Calculated properties

Task: estimate the r2SCAN result for TlInS2-III in P63/mmc.
Answer: S_vib at 50 K 34.4 J/(mol K), S_vib at 100 K 72.8 J/(mol K), S_vib at 200 K 128.8 J/(mol K), S_vib at 298 K 165.6 J/(mol K), S_vib at 600 K 233.6 J/(mol K) and S_vib at 1000 K 284.0 J/(mol K)

Task: estimate the r2SCAN result for tetragonal La2Zr2O5S2 in I4/mmm, no. 139.
Answer: S_vib at 50 K 18 J/(mol K), S_vib at 100 K 68 J/(mol K), S_vib at 200 K 176 J/(mol K), S_vib at 298 K 262 J/(mol K), S_vib at 600 K 434 J/(mol K) and S_vib at 1000 K 571 J/(mol K)

Task: estimate the r²SCAN+rVV10 result for ScAgPo2 in P-3m1.
Answer: S_vib at 50 K 43.6 J/(mol K), S_vib at 100 K 94.4 J/(mol K), S_vib at 200 K 157.2 J/(mol K), S_vib at 298 K 196.0 J/(mol K), S_vib at 600 K 264.8 J/(mol K) and S_vib at 1000 K 315.6 J/(mol K)

Task: estimate the r²SCAN+rVV10 result for MgHg3S4 in P-43m.
Answer: S_vib at 50 K 80.0 J/(mol K), S_vib at 100 K 146.4 J/(mol K), S_vib at 200 K 248.0 J/(mol K), S_vib at 298 K 319.2 J/(mol K), S_vib at 600 K 452.8 J/(mol K) and S_vib at 1000 K 552.8 J/(mol K)

Q: What does r²SCAN+rVV10 give for Ba2Zn2Bi2O in P63/mmc?
A: The S_vib at 50 K is 50.4 J/(mol K), the S_vib at 100 K is 125.3 J/(mol K), the S_vib at 200 K is 226.8 J/(mol K), the S_vib at 298 K is 291.2 J/(mol K), the S_vib at 600 K is 410.2 J/(mol K) and the S_vib at 1000 K is 499.1 J/(mol K).

Task: estimate the r2SCAN result for orthorhombic ruthenium disulphide (RuS2) in Pnnm, no. 58.
Answer: S_vib at 50 K 1.5 J/(mol K), S_vib at 100 K 9.9 J/(mol K), S_vib at 200 K 35.7 J/(mol K), S_vib at 298 K 58.5 J/(mol K), S_vib at 600 K 105.9 J/(mol K) and S_vib at 1000 K 143.1 J/(mol K)
In experiments on RuS2 (Pa-3), the standard entropy is 56.04 J/(mol K) (powder, 298.15 K, adiabatic calorimetry).

Task: estimate the r2SCAN result for tetragonal LaY(AsO4)2 in I-4, no. 82.
Answer: S_vib at 50 K 12 J/(mol K), S_vib at 100 K 54 J/(mol K), S_vib at 200 K 148 J/(mol K), S_vib at 298 K 227 J/(mol K), S_vib at 600 K 402 J/(mol K) and S_vib at 1000 K 546 J/(mol K)

Q: What does r2SCAN give for hexagonal Tb2OSeF2 in P63/m, no. 176?
A: The S_vib at 50 K is 13.2 J/(mol K), the S_vib at 100 K is 47.4 J/(mol K), the S_vib at 200 K is 112.8 J/(mol K), the S_vib at 298 K is 162.6 J/(mol K), the S_vib at 600 K is 259.8 J/(mol K) and the S_vib at 1000 K is 334.8 J/(mol K).

Q: What does r²SCAN+U give for monoclinic La2CoGeO6 in P21/c, no. 14?
A: The S_vib at 50 K is 14 J/(mol K), the S_vib at 100 K is 54 J/(mol K), the S_vib at 200 K is 141 J/(mol K), the S_vib at 298 K is 215 J/(mol K), the S_vib at 600 K is 369 J/(mol K) and the S_vib at 1000 K is 492 J/(mol K).

Task: estimate the r2SCAN result for Li2B6O9F2 in Cc.
Answer: S_vib at 50 K 23 J/(mol K), S_vib at 100 K 68 J/(mol K), S_vib at 200 K 163 J/(mol K), S_vib at 298 K 253 J/(mol K), S_vib at 600 K 475 J/(mol K) and S_vib at 1000 K 684 J/(mol K)

Q: What does r2SCAN give for tetragonal Ba5Dy8Zn4O21 in I4/m, no. 87?
A: The S_vib at 50 K is 80 J/(mol K), the S_vib at 100 K is 277 J/(mol K), the S_vib at 200 K is 657 J/(mol K), the S_vib at 298 K is 954 J/(mol K), the S_vib at 600 K is 1558 J/(mol K) and the S_vib at 1000 K is 2029 J/(mol K).

Q: What does r²SCAN+U give for tetragonal Sr2AlMoO6 in I4/mmm, no. 139?
A: The S_vib at 50 K is 11 J/(mol K), the S_vib at 100 K is 48 J/(mol K), the S_vib at 200 K is 131 J/(mol K), the S_vib at 298 K is 202 J/(mol K), the S_vib at 600 K is 353 J/(mol K) and the S_vib at 1000 K is 474 J/(mol K).

Task: estimate the r²SCAN+rVV10 result for ScSbS3 in P21/m.
Answer: S_vib at 50 K 14.0 J/(mol K), S_vib at 100 K 46.5 J/(mol K), S_vib at 200 K 107.0 J/(mol K), S_vib at 298 K 151.0 J/(mol K), S_vib at 600 K 234.5 J/(mol K) and S_vib at 1000 K 297.0 J/(mol K)

Q: What does r2SCAN give for monoclinic Ag2Cu2TeO6 in C2/m, no. 12?
A: The S_vib at 50 K is 37 J/(mol K), the S_vib at 100 K is 92 J/(mol K), the S_vib at 200 K is 189 J/(mol K), the S_vib at 298 K is 268 J/(mol K), the S_vib at 600 K is 437 J/(mol K) and the S_vib at 1000 K is 571 J/(mol K).

Task: estimate the r2SCAN result for orthorhombic lithium peroxide (Li2O2) in Pnma, no. 62.
Answer: S_vib at 50 K 1.2 J/(mol K), S_vib at 100 K 8.4 J/(mol K), S_vib at 200 K 34.4 J/(mol K), S_vib at 298 K 60.0 J/(mol K), S_vib at 600 K 118.8 J/(mol K) and S_vib at 1000 K 166.8 J/(mol K)
In the lab, Li2O2 (hexagonal, P63/mmc) shows a standard entropy of 13.5 cal/(mol K).

Task: estimate the r2SCAN result for pyrochlore In2Ir2O7.
Answer: S_vib at 50 K 19 J/(mol K), S_vib at 100 K 67 J/(mol K), S_vib at 200 K 162 J/(mol K), S_vib at 298 K 239 J/(mol K), S_vib at 600 K 405 J/(mol K) and S_vib at 1000 K 538 J/(mol K)

Q: What does r2SCAN give for rhombohedral Y2CSe in R3m, no. 160?
A: The S_vib at 50 K is 7.6 J/(mol K), the S_vib at 100 K is 33.2 J/(mol K), the S_vib at 200 K is 80.4 J/(mol K), the S_vib at 298 K is 114.4 J/(mol K), the S_vib at 600 K is 180.0 J/(mol K) and the S_vib at 1000 K is 230.0 J/(mol K).

Task: estimate the r2SCAN result for orthorhombic ErAsTe in Pnma, no. 62.
Answer: S_vib at 50 K 15.3 J/(mol K), S_vib at 100 K 46.8 J/(mol K), S_vib at 200 K 91.8 J/(mol K), S_vib at 298 K 120.3 J/(mol K), S_vib at 600 K 171.6 J/(mol K) and S_vib at 1000 K 209.7 J/(mol K)

Q: What does r²SCAN+rVV10 give for hexagonal Eu4OCl6 in P63mc, no. 186?
A: The S_vib at 50 K is 62 J/(mol K), the S_vib at 100 K is 164 J/(mol K), the S_vib at 200 K is 317 J/(mol K), the S_vib at 298 K is 417 J/(mol K), the S_vib at 600 K is 603 J/(mol K) and the S_vib at 1000 K is 742 J/(mol K).

Task: estimate the r2SCAN result for Ti6C3N2 in C2/m.
Answer: S_vib at 50 K 2 J/(mol K), S_vib at 100 K 19 J/(mol K), S_vib at 200 K 81 J/(mol K), S_vib at 298 K 148 J/(mol K), S_vib at 600 K 306 J/(mol K) and S_vib at 1000 K 438 J/(mol K)

Q: What does r2SCAN give for rhombohedral copper aluminium diselenide (CuAlSe2) in R3m, no. 160?
A: The S_vib at 50 K is 21.6 J/(mol K), the S_vib at 100 K is 53.6 J/(mol K), the S_vib at 200 K is 105.2 J/(mol K), the S_vib at 298 K is 140.8 J/(mol K), the S_vib at 600 K is 207.6 J/(mol K) and the S_vib at 1000 K is 258.0 J/(mol K).

Task: estimate the r2SCAN result for hexagonal Ba3CrN3 in P63/m, no. 176.
Answer: S_vib at 50 K 31.5 J/(mol K), S_vib at 100 K 82.6 J/(mol K), S_vib at 200 K 161.7 J/(mol K), S_vib at 298 K 217.7 J/(mol K), S_vib at 600 K 326.9 J/(mol K) and S_vib at 1000 K 413.0 J/(mol K)

Q: What does r²SCAN+U give for MgFeTi4O10 in Amm2?
A: The S_vib at 50 K is 10 J/(mol K), the S_vib at 100 K is 50 J/(mol K), the S_vib at 200 K is 162 J/(mol K), the S_vib at 298 K is 266 J/(mol K), the S_vib at 600 K is 502 J/(mol K) and the S_vib at 1000 K is 694 J/(mol K).

Q: What does r2SCAN give for C-type scandia (Sc2O3)?
A: The S_vib at 50 K is 1.5 J/(mol K), the S_vib at 100 K is 11.0 J/(mol K), the S_vib at 200 K is 44.5 J/(mol K), the S_vib at 298 K is 77.5 J/(mol K), the S_vib at 600 K is 152.0 J/(mol K) and the S_vib at 1000 K is 213.0 J/(mol K).
In experiments on it, the standard entropy is 77 J/(mol K) (298.15 K, evaluated compilation).